We ran r²SCAN+rVV10 on amorphous silicon-boron-carbon-hydrogen (37 at.% Si, 18 at.% B, 5 at.% C and 40 at.% H, 2.195 g/cm3) (remark: a learned potential made the glass; the alloy has partly unmixed) and found that its vibrational entropy at room temperature is 1.38 k_B per atom and its energy of zero-point motion is 156 meV/atom.

When CH3CsN2O [P2_12_12_1] is calculated with r²SCAN+rVV10, the constant-volume heat capacity (Cv, 50 K) is 35.2 J/(mol K), the constant-volume heat capacity (Cv, 100 K) is 57.6 J/(mol K), the constant-volume heat capacity (Cv, 200 K) is 77.6 J/(mol K), the constant-volume heat capacity (Cv, 298 K) is 96.0 J/(mol K), the constant-volume heat capacity (Cv, 600 K) is 136.0 J/(mol K) and the constant-volume heat capacity (Cv, 1000 K) is 161.6 J/(mol K).

We ran GGA-PBEsol on Sr3CaSe4 [Pm-3m] and found that its orientationally averaged electronic relative permittivity εr,∞ is 5.524, its directionally averaged linear coefficient of thermal expansion (CTE) at room temperature is 14.94 ×10⁻⁶ K⁻¹, its average Grüneisen parameter at room temperature is 1.505, its Cp(300 K) is 197.28 J/(mol K), its entropy at 298.15 K is 316.40 J/(mol K) and its n∞ (orientational average) is 2.350.

We ran r²SCAN on RuRhZnSi [F-43m] and found that its ΔE_hull is 19 meV/atom, its cohesive energy (E_coh) is 5.06 eV atom⁻¹, its DOS(EF) is 0.25 per eV per atom, its bare linear specific-heat coefficient γb is 2.32 mJ/(mol K²) and its density ρ is 9.72 g/cc.

When NiGaCr4Se8 [F-43m] is calculated with r²SCAN, the vibrational contribution to the entropy at 50 K is 38 J/(mol K), the vibrational contribution to the entropy at 100 K is 137 J/(mol K), the vibrational contribution to the entropy at 200 K is 316 J/(mol K), the vibrational contribution to the entropy at 298 K is 442 J/(mol K), the vibrational contribution to the entropy at 600 K is 678 J/(mol K) and the vibrational contribution to the entropy at 1000 K is 854 J/(mol K).

We ran r²SCAN on HgBeS2 [Pna2_1] and found that its constant-volume heat capacity (Cv, 50 K) is 24.4 J/(mol K), its constant-volume heat capacity (Cv, 100 K) is 44.4 J/(mol K), its constant-volume heat capacity (Cv, 200 K) is 72.0 J/(mol K), its constant-volume heat capacity (Cv, 298 K) is 84.4 J/(mol K), its constant-volume heat capacity (Cv, 600 K) is 95.2 J/(mol K) and its constant-volume heat capacity (Cv, 1000 K) is 98.0 J/(mol K).

When Sr2Ru2Ge2N [C2/m] is calculated with r²SCAN, the ΔE_hull is 0.0 meV/atom, the cohesive energy (E_coh) is 4.74 eV atom⁻¹, the DOS(EF) is 0.40 per eV per atom, the bare linear specific-heat coefficient γb is 6.51 mJ/(mol K²) and the density ρ is 6.32 g/cc.

We ran r²SCAN on Zr6AuC4 [Cmcm] and found that its ΔE_hull is 0.0 meV/atom, its cohesive energy (E_coh) is 7.09 eV atom⁻¹, its DOS(EF) is 0.36 per eV per atom, its bare linear specific-heat coefficient γb is 9.2 mJ/(mol K²), its density ρ is 7.76 g/cc and its heat of formation with spin-orbit effects included is -0.921 eV atom⁻¹.

When NbV2C [Cmcm] is calculated with r²SCAN, harmonic, at constant volume, the constant-volume heat capacity at 298 K (r2SCAN, harmonic approximation) is 80.8 J/(mol K).

We ran r²SCAN on Y5Ni2Cu [I4/mcm] and found that its ΔE_hull is 49 meV/atom, its cohesive energy (E_coh) is 4.44 eV atom⁻¹, its DOS(EF) is 1.10 per eV per atom, its bare linear specific-heat coefficient γb is 20.72 mJ/(mol K²) and its density ρ is 5.58 g/cc.

We ran PBEsol+DMFT on RuAl2 [I4/mmm] and found that its Sommerfeld coefficient γ is 0.633 mJ/(mol K²).

When HoVO4 [I4_1/amd] is calculated with r²SCAN, harmonic, at constant volume, the constant-volume heat capacity at 298 K (r2SCAN, harmonic approximation) is 111.0 J/(mol K).

We ran r²SCAN on AgCrZrS4 [P2/m] and found that its constant-volume heat capacity (Cv, 50 K) is 43.4 J/(mol K), its constant-volume heat capacity (Cv, 100 K) is 93.1 J/(mol K), its constant-volume heat capacity (Cv, 200 K) is 143.5 J/(mol K), its constant-volume heat capacity (Cv, 298 K) is 158.9 J/(mol K), its constant-volume heat capacity (Cv, 600 K) is 170.8 J/(mol K) and its constant-volume heat capacity (Cv, 1000 K) is 172.9 J/(mol K).

When YPtAgAu [F-43m] is calculated with r²SCAN, the ΔE_hull is 114 meV/atom, the cohesive energy (E_coh) is 4.71 eV atom⁻¹, the DOS(EF) is 0.32 per eV per atom, the bare linear specific-heat coefficient γb is 3.04 mJ/(mol K²), the density ρ is 12.57 g/cc and the heat of formation with spin-orbit effects included is -0.657 eV atom⁻¹.

When Ca2AgIn [Fm-3m] is calculated with r²SCAN, the ΔE_hull is 30 meV/atom, the cohesive energy (E_coh) is 2.77 eV atom⁻¹, the DOS(EF) is 0.59 per eV per atom, the bare linear specific-heat coefficient γb is 5.60 mJ/(mol K²) and the density ρ is 4.70 g/cc.

When La32CTe23 [I-4] (element: C) is calculated with a learned potential, harmonic, on a structure that the potential relaxed and DFT didn't, the MLIP ratio of the top to the bottom of the first phonon gap (1 if gapless) is 1.05, the zero-point energy from a machine-learned potential is 20.2 meV/atom, the vibrational entropy at 298 K from a machine-learning potential is 2430 J/(mol K), the C phonon band center (MLIP) is 254 cm^-1 and the one-dimensional root-mean-square displacement of carbon at 298 K (MLIP) is 0.155 angstrom.

When TaPd7 [C2/m] is calculated with PBEsol+DMFT, the Sommerfeld coefficient γ is 9.480 mJ/(mol K²).

When Pd2Si [I4/mmm] is calculated with GGA-PBEsol, the frequency of the lowest Γ-point optical mode (negative values denote imaginary frequencies) is 100.5 cm^-1, the directionally averaged linear coefficient of thermal expansion (CTE) at room temperature is 11.54 ×10⁻⁶ K⁻¹, the average Grüneisen parameter at room temperature is 2.304, the Cp(300 K) is 71.97 J/(mol K) and the entropy at 298.15 K is 99.72 J/(mol K). Experimentally, Pd2Si (P-62m) has a linear thermal expansion coefficient of 15.5 10⁻⁶/K.

When Sc5Sn2 [C2/c] is calculated with r²SCAN, the ΔE_hull is 121 meV/atom, the cohesive energy (E_coh) is 4.27 eV atom⁻¹, the DOS(EF) is 0.82 per eV per atom, the bare linear specific-heat coefficient γb is 13.51 mJ/(mol K²), the density ρ is 4.70 g/cc and the heat of formation with spin-orbit effects included is -0.459 eV atom⁻¹.

When corundum-type V2O3 is calculated with PBEsol+DMFT, the Sommerfeld coefficient γ is 80.10 mJ/(mol K²).

We ran r²SCAN on Mg3ZnO4 [P-43m] and found that its constant-volume heat capacity (Cv, 50 K) is 14.4 J/(mol K), its constant-volume heat capacity (Cv, 100 K) is 48.0 J/(mol K), its constant-volume heat capacity (Cv, 200 K) is 111.2 J/(mol K), its constant-volume heat capacity (Cv, 298 K) is 147.2 J/(mol K), its constant-volume heat capacity (Cv, 600 K) is 184.0 J/(mol K) and its constant-volume heat capacity (Cv, 1000 K) is 193.6 J/(mol K).

When Co5PdAl6 [Cmmm] (+0.5% uniaxial deformation along [010]) is calculated with PBEsol+DMFT, the Sommerfeld coefficient γ is 31.92 mJ/(mol K²).

When Zr5Sn3Si [P6_3/mcm] is calculated with r²SCAN, the constant-volume heat capacity (Cv, 50 K) is 64.8 J/(mol K), the constant-volume heat capacity (Cv, 100 K) is 144.0 J/(mol K), the constant-volume heat capacity (Cv, 200 K) is 197.1 J/(mol K), the constant-volume heat capacity (Cv, 298 K) is 210.6 J/(mol K), the constant-volume heat capacity (Cv, 600 K) is 221.4 J/(mol K) and the constant-volume heat capacity (Cv, 1000 K) is 223.2 J/(mol K).

When CaNiSiGe2 [I4mm] (keeping the CaPtSiGe2 lattice) is calculated with PBEsol+DMFT, the Sommerfeld coefficient γ is 5.000 mJ/(mol K²).

We ran r²SCAN on MgCoRu2C [P4/mmm] and found that its ΔE_hull is 92 meV/atom, its cohesive energy (E_coh) is 5.28 eV atom⁻¹, its DOS(EF) is 0.70 per eV per atom, its bare linear specific-heat coefficient γb is 8.20 mJ/(mol K²) and its density ρ is 7.97 g/cc.

We ran r²SCAN+rVV10 on RbAu3Se2 [P-3m1] and found that its constant-volume heat capacity (Cv, 50 K) is 90.6 J/(mol K), its constant-volume heat capacity (Cv, 100 K) is 122.4 J/(mol K), its constant-volume heat capacity (Cv, 200 K) is 141.0 J/(mol K), its constant-volume heat capacity (Cv, 298 K) is 145.2 J/(mol K), its constant-volume heat capacity (Cv, 600 K) is 148.8 J/(mol K) and its constant-volume heat capacity (Cv, 1000 K) is 149.4 J/(mol K).

When PdTe2 [P-3m1] (+3% equibiaxial strain in (10-10)) is calculated with PBEsol+DMFT, the Sommerfeld coefficient γ is 3.531 mJ/(mol K²). In the lab, PdTe2 (P-3m1) shows a Sommerfeld coefficient of 6 mJ/(mol K²) (from 0.4 to 3 K, from the normal state's heat capacity, on a single crystal).

We ran r²SCAN, harmonic, at constant volume on MgCN2 [R-3m] and found that its constant-volume heat capacity at 298 K (r2SCAN, harmonic approximation) is 63.6 J/(mol K).

When BaRhIn6 [P4/mmm] is calculated with r²SCAN, the ΔE_hull is 33 meV/atom, the cohesive energy (E_coh) is 3.19 eV atom⁻¹, the DOS(EF) is 0.37 per eV per atom, the bare linear specific-heat coefficient γb is 6.96 mJ/(mol K²) and the density ρ is 7.37 g/cc.

We ran r²SCAN on CaBi2O4 [C2/m] and found that its vibrational contribution to the entropy at 50 K is 26.6 J/(mol K), its vibrational contribution to the entropy at 100 K is 63.7 J/(mol K), its vibrational contribution to the entropy at 200 K is 132.3 J/(mol K), its vibrational contribution to the entropy at 298 K is 186.9 J/(mol K), its vibrational contribution to the entropy at 600 K is 298.2 J/(mol K) and its vibrational contribution to the entropy at 1000 K is 385.0 J/(mol K). Measurements on CaBi2O4 (C2/c) find a standard entropy of 188.5 J/(mol K) (298.15 K, low-temperature heat capacity).

When Y2CuZn3 [Pmm2] is calculated with r²SCAN, the ΔE_hull is 19 meV/atom, the cohesive energy (E_coh) is 3.14 eV atom⁻¹, the DOS(EF) is 0.72 per eV per atom, the bare linear specific-heat coefficient γb is 10.14 mJ/(mol K²) and the density ρ is 6.20 g/cc.

When Sc2Ni [P-62m] is calculated with r²SCAN, the ΔE_hull is 43 meV/atom, the cohesive energy (E_coh) is 4.53 eV atom⁻¹, the DOS(EF) is 1.13 per eV per atom, the bare linear specific-heat coefficient γb is 7.95 mJ/(mol K²) and the density ρ is 4.38 g/cc. Experiment gives Sc2Ni (fcc, Fd-3m) a Sommerfeld coefficient of 14.4 mJ/(mol K²).